crystal & symmetry & system & method & remark & result & observed \\
\hline
lithium iron selenide LiFeSe$_2$ & Pna2$_1$ & - & HSE06 & - & computed E$_g$^dir 2.20 eV; mass density 3.90 g/cm3 & - \\
U2W3Si4 & P21/c & - & the Hubbard-I limit (on PBEsol, with multiplets scaled as the lanthanides' are) & - & Hubbard-I f-ion valence 4; Hubbard-I excitation energy for fⁿ → fⁿ⁺¹ + valence-band hole 0.6 eV & - \\
YInSSe$_2$ & - & yttrium-site calcium in a sheet, 25% Ca doping & PBEsol & doubtful: the moment doesn't fit the electron count, so bands are partly filled on this k-mesh & M$_{tot}$ per cell 0.552 Bohr magnetons; maximum local spin moment 0.028 Bohr magnetons & - \\
nickel bismuth iodide Ni$_4$Bi$_{13}$I$_6$ & P2/m & - & r2SCAN+rVV10 & - & magnetic moment per atom 0.00 μ_B/atom & - \\
B1 rubidium chloride(001) slab & - & slab thickness = 9.8 Å & PBEsol & - & mean NN distance 3.251 Å; extent of the slab's atomic coordinates along the surface normal 6.520 Å; shortest interatomic contact 3.241 Å & - \\
Rb$_3$WO$_3$F$_3$ & R3 & - & r²SCAN & - & mean atomic volume 19.0 Å3/atom & - \\
gadolinium zinc silicide GdZnSi & P6$_3$/mmc & - & PBE & - & maximum local moment m$_{max}$ 7.08 Bohr magnetons; spontaneous magnetization 1.41 T; Fermi-level spin polarization magnitude 45 %; lowest energy among non-FM spin configurations, referenced to FM 5 meV per magnetic atom & - \\
lithium tin arsenide Li$_8$SnAs & P$\bar{3}$m1 & ISPIN = 1 & PBE & - & mass density 2.42 g/cm3; cohesive energy E$_c$ 2.31 eV/atom; DOS at the Fermi level 0.15 per eV per atom & - \\
BaB$_2$Se$_4$ & Cccm & - & r²SCAN & - & mass density 4.52 g/cm3; decomposition energy (negative if stable) 15 meV/atom; cohesive energy E$_c$ 4.36 eV/atom & - \\
rock-salt LaAs & Fm-3m & - & PBE & - & mean atomic volume 29.7 Å3/atom & volume 28.72 Å³/atom (diffraction) \\
magnesium-doped AlSb with a dopant concentration of 10^17.52 cm⁻³, annealed at 450 °C after growth at 680 °C, an anion share of 0.3 and a hydrogen partial pressure of 10^−1 bar & - & - & HSE (33% exact exchange) defect energies in mass action & - & log10 of the hole concentration in cm⁻³ 17.46; chemical potential excess over saturation -0.455 eV & - \\
baddeleyite-type titanium dioxide & P2$_1$/c & - & r2SCAN+rVV10 & - & shear modulus G 103 GPa; E-modulus 265 GPa & TiO2 (phase not stated): Young's modulus 280 GPa (typical, dense ceramic); TiO2 (rutile, P42/mnm): shear modulus 111 GPa \\
NaMo$_6$Se$_6$S$_2$ & R$\bar{3}$ & - & r²SCAN & - & mass density 6.02 g/cm3; decomposition energy (negative if stable) 14 meV/atom; cohesive energy E$_c$ 4.49 eV/atom; DOS at the Fermi level 0.53 per eV per atom & - \\
intermetallic W$_2$RuPt & Pmm2 & - & PBEsol & - & lowest optical phonon frequency at Γ (imaginary shown as negative) 91.79 1/cm; EPC constant λ 0.641; electronic MFP λ$_e$ (T = 300 K) 4.729 nm & - \\
Rb$_2$GeS$_3$ & C2/m & - & r²SCAN & - & computed bandgap 2.74 eV & - \\
EuBO$_3$ (europium borate) & P2$_1$2$_1$2$_1$ & - & r²SCAN & - & computed E$_g$^dir 0.29 eV & - \\